DFT results

Formula & Space group & Case & lab value & Theory & Remark & Result \\
\hline
Sn$_{4}$Ag & P4/nbm & - & - & r2SCAN meta-GGA & - & reflectance (450 nm) 74 %; reflectance (550 nm) 76 %; reflectance (633 nm) 78 %; reflectance (650 nm) 79 % \\
TlNiIrCl6 & P312 & - & - & r²SCAN+U+rVV10 & - & magnetic moment 0.00 μB/atom \\
SnGa$_{4}$Sb$_{2}$Te & I$\bar{4}$2m & - & - & r²SCAN+rVV10 & - & shear modulus 31 GPa; Young's modulus 76 GPa \\
RhLaCa & R$\bar{3}$m & - & - & r²SCAN+rVV10 & - & permittivity at 633 nm (ε1) -1.1; permittivity at 633 nm (ε2) 14 \\
monoclinic Cu$_{2}$SiS$_{3}$ & Cc & - & band gap 2.56 eV (powder) & HSE06 hybrid DFT & - & calculated smallest direct gap 2.519 eV; hole mass (harmonic mean over directions) 0.760 m_e \\
Bi$_{2}$Te$_{3}$(0001) (R$\bar{3}$m)/K$_{3}$As(10$\bar{1}$0) (P6$_{3}$/mmc) & - & - & - & r²SCAN+rVV10 & - & work of separation 0.398 J/m²; shortest distance across 3.31 Å; interface dipole 2.27 eV \\
AuNi & P4/nmm & - & - & r2SCAN meta-GGA & - & mean Bader charge (Ni) 0.19 e; mean Bader charge (Au) -0.19 e \\
Cu3Au-type Ir$_{3}$Nb & - & +2% uniaxial strain parallel to [110] & unstrained Ir3Nb (Pm-3m): volume 14.75 Å³/atom (diffraction) & DFT-LDA & - & volume 14.6 Å³/atom \\
TlIO4 & I41/a & - & - & r2SCAN meta-GGA & - & rms displacement along one axis at 0 K (Tl) 0.045 Å; rms displacement along one axis at 0 K (I) 0.042 Å; rms displacement along one axis at 0 K (O) 0.075 Å \\
Ir$_{2}$S$_{3}$ (iridium sesquisulfide) & Pbcn & oxygen on the sulfur site (OS), Wyckoff 4c, x = 0, y = 0.55, z = 0.25, in the chemical potential limit that most favors the defect & - & r²SCAN with HSE06 band edges & - & formation energy with Fermi level at valence band top (charge 0) 0.83 eV; formation energy with Fermi level at valence band top (charge -1) 2.63 eV; formation energy with Fermi level at valence band top (charge -2) 4.65 eV \\
InBi$_{3}$O$_{6}$ & R$\bar{3}$ & oxygen vacancy (VO), 18f (0.06, 0.2, 0.39), growth conditions giving the lowest defect formation energy & - & r²SCAN with HSE06 band edges & further charges may be stable & formation energy with Fermi level at valence band top (charge +2) -2.60 eV; formation energy with Fermi level at valence band top (charge +1) -0.39 eV; formation energy with Fermi level at valence band top (charge 0) 1.37 eV \\
TiSiC$_{2}$ & R3m & - & - & HSE06 hybrid DFT & - & calculated band gap 2.10 eV \\
PtCo$_{2}$Si$_{2}$ & P4/mbm & - & - & r2SCAN meta-GGA & - & states at Fermi level with spin-orbit coupling 0.43 per eV per atom; cohesive energy with spin-orbit coupling 5.12 eV/atom \\
SnGaAu & F$\bar{4}$3m & - & - & r2SCAN meta-GGA & - & bulk modulus 79 GPa \\
B2S3 & P21/c & - & - & r²SCAN+rVV10 & - & mean on site force constant (B) 323 N/m; mean on site force constant (S) 246 N/m \\
Pt$_{3}$CaO$_{6}$ & Cmmm & - & - & r²SCAN+SOC & The undoped crystal's own electrons and holes change the coefficient by 10 μV/K or more up to 10¹⁸ per cm³ at 300 K, up to 10²⁰ at 600 K and up to 10²⁰ at 900 K, and the second set's often at heavier doping and lower temperature too. Those values hang on the gap, and on giving electrons and holes the same relaxation time. r2SCAN usually makes a gap too narrow. HSE06 gives these bands a gap of 1.02 eV & undoped Seebeck coefficient with scattering by density of states (300 K) 202 μV/K; undoped Seebeck coefficient with scattering by density of states (600 K) 261 μV/K; undoped Seebeck coefficient with scattering by density of states (900 K) 251 μV/K \\